First-principles data

LiSbCr4O8 (Imm2, no. 44) by r²SCAN (remark: doubtful) → harmonic mean of the directional hole effective masses 1.569 mₑ
TiSiO4 (F-43m, no. 216) by LDA → Hill-averaged shear modulus G_H 25.62 GPa, modulus of elasticity (Hill average) 71.85 GPa, Hill-averaged Poisson ratio 0.402, v_L (polycrystal) 9.052 km/s, v_t (polycrystal) 3.665 km/s
LuBiSe3 (C2/m, no. 12) by HSE06 → calculated min. direct gap 1.97 eV
Y2Pt2O7 (Fd-3m, no. 227) by r²SCAN → V/N 12.0 A^3/atom
Na2SiN2 (Pbcn) by r²SCAN → electronic dielectric constant 3.44, lowest optical phonon frequency 47 cm⁻¹, maximum zone-center phonon frequency with LO-TO splitting 922 cm⁻¹, dielectric factor 1/ε∞ − 1/ε0 in the Fröhlich coupling 0.221
SrHf2O4F2 (Pbcn, no. 60) by HSE06 → calculated band-gap energy 6.89 eV
B3 BeS by r²SCAN → formation energy from the elements -1.23 eV per atom [experiment: formation enthalpy -1.21 eV/atom (298 K)]
Mg3NF3 (Pm-3m, no. 221) by PBEsol → V/N 10.7 A^3/atom [experiment: volume 10.71 Å³/atom (diffraction)]
InLiS (P4/mmm) by MACE-MPA-0 (machine-learned potential) → stiffness matrix element C44 1.81 GPa, Hill-averaged Poisson ratio 0.341, v_L (polycrystal) 3.200 km/s, v_t (polycrystal) 1.573 km/s, elastic Debye temperature θ_D 185.9 K
Li6MoN4 (P42/nmc, no. 137) by r²SCAN → formation energy from the elements -0.86 eV per atom
Be (P63/mmc, no. 194), +1.5% biaxial (10-10) strain at constant perpendicular cell length by PBE → D(E) averaged from about 0.2 eV below to about 0.2 eV above E_F 0.062 states/eV per atom, direction-averaged Drude plasma frequency 5.468 eV, direction-averaged ρλ 20.52 10⁻¹⁶ Ω m², E_strain 3.559 meV per atom, ⟨σ_∥⟩ (tension positive) 4.809 GPa
ThReB4 (Cmmm, no. 65) by r²SCAN → magnetization M 0.00 μB/atom
TiMoC (I41md, no. 109) by r²SCAN (remark: without LO-TO splitting) → top zone-centre optical mode 696 cm⁻¹
Li2AgAl (F-43m, no. 216) by r2SCAN+rVV10 → V/N 15.3 A^3/atom [experiment: volume 16.00 Å³/atom (diffraction)]
Nd8Ti9O24S6 (C2/m, no. 12) by r2SCAN, of the electrons alone, at long wavelengths → refractive index (RI) 2.426, Δn 0.069
Hf2ON2 (Ibca, no. 73) by HSE06 → calculated min. direct gap 3.27 eV
Co2B2O5 (P-1, no. 2) by r²SCAN → density 4.20 g cm⁻³
BaTa2Se4 (Cmm2, no. 35) by r2SCAN+rVV10 → density 7.81 g cm⁻³, formation energy ΔE_cp relative to the most competing phases 33 meV per atom, cohesive energy E_c 5.55 eV per atom
WSSe (P-3m1, no. 164), freestanding sheet, 3-layer stack by PBE+D3(BJ) → energy of cleavage 0.57 J/m²
NbReO5Cl2 (P1) by r2SCAN+rVV10 → calculated band-gap energy 1.64 eV
VFeRu2 (Fm-3m, no. 225) by PBE → V/N 13.4 A^3/atom
Ta2Zn3Al (R-3m, no. 166) by r²SCAN → formation energy from the elements -0.25 eV per atom
Mg3LuSc2 (P-3m1, no. 164) by PBEsol → D(E) averaged from about 0.4 eV below to about 0.4 eV above E_F 1.068 states/eV per atom, Hill-averaged shear modulus G_H 27.31 GPa, modulus of elasticity (Hill average) 69.39 GPa, max. Γ phonon freq. (computed cell) 253.9 cm⁻¹, mixing energy relative to MgLu and MgSc in the Pm-3m structure 5.871 meV per atom, Hill-averaged Poisson ratio 0.271
graphite (C) (P63/mmc), +2.4% biaxial strain in the (0001) plane, other dimensions held by r2SCAN+rVV10 → calculated band-gap energy 0.00 eV [experiment: unstrained C (graphite, P63/mmc): band gap 0.0 eV (0 K)]